Task: estimate the r²SCAN+rVV10 result for NbFeNiAs [Cmcm].
Answer: mean atomic volume 14.0 Å³/atom

Task: estimate the r²SCAN+rVV10 result for C₁₂H₆N₄ [No. 14].
Answer: mean atomic volume 10.5 Å³/atom
Measurements on it find a volume of 11.29 Å³/atom (150 K, diffraction).

Task: estimate the WC result for Pt₂CuGa intermetallic [No. 123].
Answer: mean atomic volume 14.0 Å³/atom

Task: estimate the DFT-r2SCAN result for ScZrCo [Cmc21].
Answer: mean atomic volume 19.3 Å³/atom

Q: What does r²SCAN+rVV10 give for the tantalum bismuth oxide Ta₆Bi₂O [No. 115]?
A: The mean atomic volume is 17.8 Å³/atom.

Task: estimate the PET-OMat-S (machine-learned potential) result for the zirconium tungsten carbide Zr₂WC₂ [No. 160].
Answer: mean atomic volume 14.0 Å³/atom

Q: What does r²SCAN+rVV10 give for GeTe [No. 62]?
A: The mean atomic volume is 28.3 Å³/atom.
Experiment gives GeTe (Fm-3m) a volume of 27.16 Å³/atom (diffraction).

Q: What does DFT-r2SCAN give for LiAgSn2F10·2H2O [P1]?
A: The mean atomic volume is 11.5 Å³/atom.

Task: estimate the DFT-r2SCAN result for the palladium bismuth antimonide Pd₅Bi₂Sb₂ [No. 12].
Answer: mean atomic volume 19.9 Å³/atom

Q: What does DFT-r2SCAN give for SrCuAg intermetallic [No. 187]?
A: The mean atomic volume is 24.4 Å³/atom.

Task: estimate the SevenNet-0 (machine-learned potential) result for Hg₂SnSiAs₄ [No. 82].
Answer: mean atomic volume 27.7 Å³/atom

Q: What does DFT-r2SCAN give for AgSbF6 [Ia-3]?
A: The mean atomic volume is 14.3 Å³/atom.
Experiment gives it a volume of 14.70 Å³/atom (diffraction).